DFT-r2SCAN run on Ca2Pt3Ge4 (Cmce) finished: plasma frequency = 3.61 eV, rms Fermi velocity = 4.76 ×10⁵ m/s, resistivity times mean free path = 20.2 ×10⁻¹⁶ Ω m², lowest plasma frequency = 3.38 eV, highest plasma frequency = 3.88 eV, resistivity times mean free path along best axis = 17.8 ×10⁻¹⁶ Ω m²
r2SCAN+rVV10, for the best-conducting or the mean polarisation run on La3Co2TlSn6 (Cmmm) (remark: above a zero of ε1 at 1.01 eV that is too damped to count) finished: energy of the lowest plasmon for the best-conducting or the mean polarisation = 13.13 eV
r2SCAN with HSE06 band edges run on InVO4 (Cmcm), Sn_{In} defect finished: zero phonon line (hole capture at charge 0) = 3.81 eV, relaxation energy (hole capture at charge 0) = 0.43 eV, mean phonon energy (hole capture at charge 0) = 82 meV, lower bound on the Huang Rhys factor (hole capture at charge 0) = 5.3, classical barrier to nonradiative capture (hole capture at charge 0) = 6.54 eV, emission peak if radiative (hole capture at charge 0) = 3.37 eV
DFT-r2SCAN run on ScInGaN3 (C2) finished: calculated widest gap near the Fermi level = 2.428 eV, calculated gap between filled and empty levels = 2.428 eV
ensemble Monte Carlo (on r2SCAN's valleys corrected by HSE06, with an input set by hand) run on LiBeP (F-43m), bands: hse06, direction: fastest, kelvin: 300, field: 100, length: 50, screening: 0.054 (remark: with an input chosen by hand) finished: maximum drift velocity of electrons = 1.95 10⁷ cm/s, field at which electrons reach 90% of their maximum velocity = 120 kV/cm, fall of the electrons' velocity between the field of its maximum and twice that field = 16 %, drift velocity of electrons at 100 kV/cm = 1.64 10⁷ cm/s, mean energy of electrons at 100 kV/cm = 0.098 eV, mean velocity of electrons over their first 50 nm at 100 kV/cm = 1.54 10⁷ cm/s
PET-OMAD-S (machine-learned potential) run on BaIrRh2In4 (R-3m) (remark: without LO-TO splitting) finished: top optical phonon = 192 cm-1
DFT-r2SCAN run on 3C-BaRuO3 finished: rms displacement along one axis at 0 K (Ba) = 0.034 Å, rms displacement along one axis at 0 K (Ru) = 0.029 Å, rms displacement along one axis at 0 K (O) = 0.060 Å
DFT-r2SCAN run on SrNdCuSe2S (Cmcm) (remark: 4f levels left out) finished: energy above hull = 2 meV/atom, density = 5.48 g/cm³
DFT-HSE06 run on Ca2Cu3O4Br2 (I4/mmm) finished: calculated band gap = 2.8 eV
DFT-r2SCAN run on K2ReF8 (Pnma) finished: net moment = 0.1 μB/atom
DFT-r2SCAN run on K2Zn2Be2Si3O11 (Imma), at 300 K finished: lattice thermal conductivity within one 100 nm grain (a) = 2.5 W/(m K), lattice thermal conductivity within one 100 nm grain (b) = 2.1 W/(m K), lattice thermal conductivity within one 100 nm grain (c) = 1.4 W/(m K)
r2SCAN with independent particles and HSE06's gap run on Ag2CdSiTe4 (I-4) finished: spread of the onset of absorption between polarisations = 0.05 eV, electronic permittivity by independent particles = 8.43, limiting solar efficiency of a film 500 nm thick = 27.3 %, absorption coefficient at 589 nm = 4.65 per μm
r2SCAN+SOC run on Nb4W3Mo2 (P-3m1) finished: density of states within about 0.2 eV of the Fermi level = 0.517 states/eV per atom
r2SCAN+rVV10 run on YCuSnTeSe2 (Cmcm) finished: electron mass (along a) = 0.35 m_e, electron mass (along b) = 0.43 m_e, electron mass (along c) = 0.58 m_e
DFT-r2SCAN run on Ta6Mo5Ir (Immm) finished: unscreened plasma energy of free electrons = 5.54 eV, least unscreened plasma energy over polarisations = 5.28 eV, lowest plasmon = 15.14 eV, sunlight absorbed by an opaque piece = 37 %, daylight through a 10 nm film = 18 %, width of hyperbolic range = 0.00 eV
DFT-r2SCAN run on La2Au3Zn4In (P-4m2) finished: elastic constant (C11) = 106 GPa, elastic constant (C12) = 76.0 GPa, elastic constant (C13) = 80.9 GPa, elastic constant (C33) = 114 GPa, elastic constant (C44) = 33.4 GPa, elastic constant (C66) = 13.0 GPa
DFT-r2SCAN run on ordered In0.5Ga0.5F3 (P-31c) finished: bulk modulus = 45 GPa
SevenNet-0 (machine-learned potential) run on PbSiC3 (R3m) (remark: doubtful: it includes the strain energy of another functional's geometry) finished: energy of formation = 1.2 eV/atom
DFT-r2SCAN run on MgAu2Sn (Pm) finished: permittivity at 633 nm (ε1) = -21, permittivity at 633 nm (ε2) = 21
DFT-r2SCAN run on HoMgNi2As2 (P6_3/mmc) finished: bulk modulus = 102 GPa
HSE06+BSE run on YAgF4 (P4/mmm), on the lattice of LaAgF4 finished: binding energy of the lowest direct exciton = 2.339 eV
HSE06 + SOC run on Bi2AsS2 (C2/m), electron transport finished: Seebeck coefficient at 300 K (doping 1e+18 per cm³) = -171 μV/K, Seebeck coefficient at 300 K (doping 1e+19 per cm³) = -227 μV/K, Seebeck coefficient at 300 K (doping 1e+20 per cm³) = -86 μV/K, Seebeck coefficient at 300 K (doping 1e+21 per cm³) = -27 μV/K
SevenNet-l3i5 (machine-learned potential) run on Pb3Be2S5 (C2/m) finished: lowest optical phonon at the zone centre (negative if imaginary) = -199.5 cm⁻¹
optB88-vdW run on K2LuGaO4 (P2/m) (remark: doubtful) finished: hole mass (harmonic mean over directions) = 1.028 m_e
DFT-r2SCAN run on Ca3AuN (Pm-3m) finished: volume = 22 Å³/atom; vs experiment: volume 22.42 Å³/atom (diffraction)
DFT-r2SCAN run on ScTi2Cu6 (R-3m) finished: bulk modulus = 127 GPa
DFT-r2SCAN run on Ho6Ni2Ga (Immm) finished: nearest neighbours (Ni–Ni) = 2.39 Å, nearest neighbours (Ho–Ni) = 2.68 Å, nearest neighbours (Ho–Ga) = 2.96 Å
DFT-r2SCAN run on SiGeO4 (P1) finished: static permittivity = 4
DFT-r2SCAN run on YCoIrB2 (I-4m2) finished: absorption of a small sphere in water (400 to 700 nm) = 18 μm²/μm³, absorption of a small sphere in water (700 to 1350 nm) = 7.4 μm²/μm³
DFT-r2SCAN run on Mg5Pd4Al4 (I4/m) finished: volume = 17 Å³/atom
MACE-MPA-0 (machine-learned potential) run on YFeIrSi2 (I-4m2) finished: elastic constant C44 = 84.16 GPa, Poisson's ratio (Hill average) = 0.273, longitudinal speed of sound in a polycrystal = 5.729 km/s, transverse speed of sound in a polycrystal = 3.199 km/s, elastic Debye temperature = 421.6 K
r2SCAN+D3(BJ)-ATM run on Ba2GaNbO6 (P4/mmm) finished: energy of formation = -2.9 eV/atom